formula; symmetry; system; method; result; experiment
ScPdGa; Pnma; (001) surface, 7.5 Å film; PBEsol+DMFT; "largest persistent d-electron local moment in the paramagnet 0.015 μB; highest instantaneous on-site magnetic moment of the d electrons 0.765 μB; mass enhancement m*/m 1.004"; -
olivine Yb2ZnS4; -; -; HSE06; highest Yb on-site moment magnitude within atom-centered spheres 0.97 μB; -
SrNiF6; R-3m, #166; pressurized to 12 GPa; PET-OMAD-S (machine-learned potential); mean atomic volume 10.6 Å3/atom; SrNiF6 (R-3m) at ambient pressure: volume 12.02 Å³/atom (diffraction)
Mn2F7; C2/m; -; r²SCAN+U; mean atomic volume 13.3 Å3/atom; -
Rh5Pt6Cu; Immm; -; r²SCAN + SOC; "magnetocrystalline anisotropy constant 1.39 MJ/m³; magnetic anisotropy energy (MAE) 0.30 meV per magnetic atom; anisotropy field 11 T; magnetic hardness parameter κ 4.20; theoretical maximum energy product 20 kJ/m³; spin magnetisation 0.32 T"; -
BaV4O9; P2/c, #13; -; r²SCAN+U shifted to the HSE06 gap; "long-wavelength index of refraction 2.23; ε_inf 4.96; index of refraction at 589 nm 2.36; long-wavelength birefringence 0.262; birefringence at 589 nm 0.310; E_onset (direct absorption, α = 1/μm) 2.60 eV"; -
TiNb2Mo3; Cmmm, #65; -; MACE-MPA-0 (machine-learned potential); lowest zone-centre optic mode frequency (negative when imaginary) 130.8 cm^-1; -
Na2P2S6; P21/m, #11; -; r2SCAN; "modulus of rigidity 5.4 GPa; Young's modulus 14.3 GPa; negative ratio of transverse to axial strain 0.32; density ρ 2.07 g/cm³; bulk modulus under hydrostatic loading 12.8 GPa; universal anisotropy index A^U 4.6"; -